[r2SCAN] SrCu3Pd4O12 [#204]: B0 = 205 GPa
[r2SCAN] UTaN3 [#62]: B0 = 238 GPa
[r2SCAN] YMn6Sn4Ge2 [#191]: B0 = 66 GPa
[MACE-MPA-0 (machine-learned potential)] TaNbCr3Co [#10], superlattice with 1/1 periodicity: B0 = 198 GPa
[PET-OMAD-S (machine-learned potential)] Ba2ZrPtO6 [#225]: B0 = 169 GPa
[r2SCAN] Ca2Pt2Si [#43]: B0 = 85 GPa
[r2SCAN] FeNi4Ga [C2/m]: B0 = 194 GPa
[PBEsol] HfW2Si6 [#21]: B0 = 199 GPa
[r2SCAN] Zr2Ge [#189]: B0 = 127 GPa
[r2SCAN] VNi2Ga [#123]: B0 = 198 GPa
[r2SCAN] TiFe2Zn [P4/mmm] (remark: doubtful): B0 = 128 GPa
[r2SCAN] Ca5Zn4Ga [P4/mmm]: B0 = 38 GPa
[PBEsol] PdAs2 (palladium diarsenide) [#15]: B0 = 90 GPa
[SevenNet-l3i5 (machine-learned potential)] NiTa2Ge2 [#12]: B0 = 186 GPa
[PET-MAD-S 1.6 (machine-learned potential)] Pb2HfTiSe6 [P-1]: B0 = 23 GPa
[r2SCAN] Sc2ZrN3 [Immm]: B0 = 231 GPa
[r2SCAN+rVV10] Rb3PaSn2S6 [#12]: B0 = 42 GPa
[r2SCAN] MnFeCo2 [#123]: B0 = 205 GPa
[r2SCAN] NbP (niobium phosphide) [#109]: B0 = 195 GPa [observed: bulk modulus 207 GPa (synchrotron XRD in a diamond anvil cell)]
[r2SCAN] LaNiP [#194]: B0 = 114 GPa
[r2SCAN+rVV10] Ba2AuP2 [#12]: B0 = 56 GPa
[r2SCAN] SrMg2Zn2Ga2 [#166]: B0 = 52 GPa
[r2SCAN] CaPtH6 [#166]: B0 = 45 GPa
[PET-OMat-S (machine-learned potential)] Rh2Cu3Ni3 [Pmmn], 2 + 2 superlattice: B0 = 180 GPa
[r2SCAN] PdCuAuAl [F-43m]: B0 = 166 GPa
[r2SCAN] EuClF (europium fluorochloride) [#129]: B0 = 56 GPa
[r2SCAN] Rb2Mg5Ga3 [#139]: B0 = 20 GPa
[r2SCAN+rVV10] Ca5Au3 [I4/mcm]: B0 = 43 GPa
[r2SCAN] Ba8Sr6Pt [R-3]: B0 = 11 GPa
[r2SCAN] LuNiGe2 [#63]: B0 = 114 GPa
[PBEsol] Sc4Y4As4BiSb3 [#160]: B0 = 76 GPa
[LDA] CsHgInI6 [P312]: B0 = 13 GPa